Researchers measured Cu2PHO5 (P21/c, Z = 4, 120 K, diffraction) and found that its cell volume is 395.7 Å³.

Researchers measured Li2CaSiO4 (tetragonal I-42m, I-42m, Z = 2) and found that its cell volume is 165.2 Å³.